First-principles data

## Ca1 O1
MACE-MPA-0 (machine-learned potential) results
volume: 14.1 Å³/atom
observed: volume 13.92 Å³/atom (298 K, diffraction)

## Ca2BaTe3 (P-3m1)
LDA results
volume: 33.3 Å³/atom

## Sb1 Sc1 Se1 (I4/mmm, no. 139)
r2SCAN results
volume: 23.1 Å³/atom

## Ge3 Si1 V8 (P422, no. 89)
r2SCAN results
volume: 13.7 Å³/atom

## Pt2 Si3 Ti3 V1 (P3m1, no. 156)
MACE-MPA-0 (machine-learned potential) results
volume: 17.2 Å³/atom

## Cs2 F5 O1 V1 (I4mm, no. 107)
r2SCAN results
volume: 20.2 Å³/atom

## Au3 Lu1 (Pmmn, no. 59)
r2SCAN+rVV10 results
volume: 18.7 Å³/atom

## Cd4 F12 Rb3 (Im-3m, no. 229)
r2SCAN results
volume: 17.5 Å³/atom